1. Pt4Au5 (space group I4/mmm, #139): r²SCAN formation enthalpy 0.04 eV atom⁻¹
2. BaCdBiF (space group P4/nmm, #129): r2SCAN+rVV10 shifted to the HSE06 gap n(E ⊥ c) at 589 nm 4.13, index of refraction for c-polarized light (589 nm) 3.45
3. PdCu5Al6 (space group Cmmm): r²SCAN volume per atom 13.1 Å³/atom
4. Heusler Co2MnSi (space group Fm-3m): revPBE+D3 formation enthalpy -0.55 eV atom⁻¹ [lab value: formation enthalpy -169 kJ/mol, or -0.439 eV per atom (at 298 K, by direct synthesis calorimetry)]
5. Ba2In6Sn3 (space group P-62m, #189): r²SCAN interband imaginary permittivity ε″ at 3 eV 13, interband imaginary permittivity ε″ at 5 eV 3.1
6. GeO2 (space group Pna21): r²SCAN largest electro-optic tensor element rij 1.44 pm/V, (n³r)_max 6.33 pm/V, maximum n³r/ε with ε along the applied field 1.22 pm/V
7. Cu6Zn (space group R-3, #148): r²SCAN superconducting transition temperature for μ* = 0.10 0.00 K, superconducting transition temperature for μ* = 0.16 0.00 K
8. BaHf4N6 (space group Cmcm, #63): r²SCAN energy above the hull (EAH) 16 meV per atom, cohesive energy (E_coh) 6.86 eV atom⁻¹, density ρ 10.42 g/cm3, DFT+SOC formation energy -1.746 eV atom⁻¹
9. MgIrZnSi (space group P-3m1): r²SCAN Ir 5d partial density of states at the Fermi level per eV per Ir atom 0.21, Zn 3d partial density of states at the Fermi level per eV per Zn atom 0.007, Si 3p partial density of states at the Fermi level per eV per Si atom 0.25
10. Zn2OS (space group I-42d, #122), selenium dopant on an oxygen site, 1 of 10 replaced: r²SCAN lattice constant a 5.013 Å, unit-cell parameter c 10.01 Å, mean dopant–neighbour distance over the 4 closest atoms 2.380 Å, relative change in mean atomic volume 3.361 %
11. Nb2Si2O8(SO4) (space group Cc, #9): r2SCAN + spin-orbit coupling valence-band spin splitting 0.00 meV, magnitude of the conduction-band spin splitting 32 meV
12. La2Co2Ga (space group P4/mbm, #127): r2SCAN + spin-orbit coupling MAE density 0.34 MJ/m³, MCA energy 0.11 meV per magnetic atom
13. non-crystalline Si-P-B-Al-O (cation ratio Si:P:B:Al = 64:20:9:7): r2SCAN+rVV10 (remark: a learned potential made the glass) density ρ 2.283 g/cm3, E-modulus 63.032 GPa, average coordination number of the cations 3.950, mean nearest-neighbour bond distance 1.596 Å, formation energy -2.777 eV atom⁻¹
14. Li3PrSb2 (space group P-3m1), holes: HSE thermopower at 900 K for a doping level of 1e+18 cm⁻³ -7 μV/K, thermopower at 900 K for a doping level of 1e+19 cm⁻³ 22 μV/K, thermopower at 900 K for a doping level of 1e+20 cm⁻³ 133 μV/K
15. MgAgZn2 (space group I4/mmm, #139), gallium dopant on a zinc site, 1 of 16 replaced: r²SCAN (remark: doubtful: the k-mesh, or the interpolation on it, may be too coarse) lattice constant a 4.050 Å, unit-cell parameter c 7.855 Å
16. TlAlO2 (space group Fd-3m, #227), free carriers (electrons): r2SCAN + spin-orbit coupling max. power factor/τ (T = 300 K) 23 ×10¹⁰ W/(m K² s), max. power factor/τ (T = 600 K) 46 ×10¹⁰ W/(m K² s), max. power factor/τ (T = 900 K) 61 ×10¹⁰ W/(m K² s)
17. AgCu2AsS4 (space group I-42m): HSE06 + spin-orbit coupling intrinsic σ/τ along the a axis at 600 K 3e-05 ×10¹⁸ per Ω m s, intrinsic σ/τ along the a axis at 900 K 0.0037 ×10¹⁸ per Ω m s, σc/τ (undoped, 600 K) 3e-05 ×10¹⁸ per Ω m s, σc/τ (undoped, 900 K) 0.0031 ×10¹⁸ per Ω m s
18. Rb2PuO2Br4 (space group C2/m): r2SCAN+U energy above the hull (EAH) 103 meV per atom, density ρ 4.47 g/cm3
19. AgVF6 (space group P42/mcm), holes: HSE06 + spin-orbit coupling (remark: The holes are so heavy that they may hop rather than move in bands, which the calculation assumes) thermopower at 900 K for a doping level of 1e+18 cm⁻³ 844 μV/K, thermopower at 900 K for a doping level of 1e+19 cm⁻³ 646 μV/K, thermopower at 900 K for a doping level of 1e+20 cm⁻³ 447 μV/K, thermopower at 900 K for a doping level of 1e+21 cm⁻³ 249 μV/K
20. CsBiHg2Br8 (space group P-1, #2): r2SCAN+rVV10 formation enthalpy -0.87 eV atom⁻¹
21. DyAuIn (space group P-62m, #189): GGA-PBEsol volume per atom 22.0 Å³/atom [lab value: volume 22.18 Å³/atom (diffraction)]
22. Bi3InSe6 (space group R3m, #160): r2SCAN and r2SCAN+rVV10 static dielectric constant 50.2
23. CrMoS4 (space group P-6m2): r2SCAN+rVV10 rms atomic displacement of chromium per Cartesian direction at 298 K 0.080 Å, rms atomic displacement of molybdenum per Cartesian direction at 298 K 0.068 Å, rms atomic displacement of sulfur per Cartesian direction at 298 K 0.083 Å
24. Pd2InSe3 (space group P-3m1, #164): r²SCAN shortest Pd–Se bond length 2.49 Å, shortest Pd–In bond length 2.86 Å